At the hybrid DFT (HSE06) level, a neutral fluorine interstitial (F_i) in CsLaPbF6 [P3] (simulation box of 27 atoms) shows a calculated largest energy gap near the Fermi level of 4.516 eV, a calculated E_gap (HOMO-LUMO) of 1.554 eV, a net spin magnetic moment per cell of 1 Bohr magnetons and a maximum site-projected spin moment of 0.225 Bohr magnetons.

According to r2SCAN+U shifted to the HSE06 gap, Mg30NiMnO32 [P4/mmm] has a real part of the refractive index at 589 nm with the electric field perpendicular to c of 1.71 and a n (E ∥ c, λ = 589 nm) of 1.74.

According to hybrid DFT (HSE06), CaPbGa4O8 [Imm2] has a calculated smallest valence-to-conduction band separation at the same k-point of 4.80 eV, a calculated energy gap including spin-orbit interaction of 4.40 eV and a calculated Eg^dir (with SOC) of 4.46 eV.

In the lab, unstrained KNbO3 (Amm2) shows a volume of 12.94 Å³/atom (diffraction). According to WC, orthorhombic perovskite KNbO3 ((001)-plane biaxial strain: +2.4%) has an average volume per atom of 13.3 Å³/atom.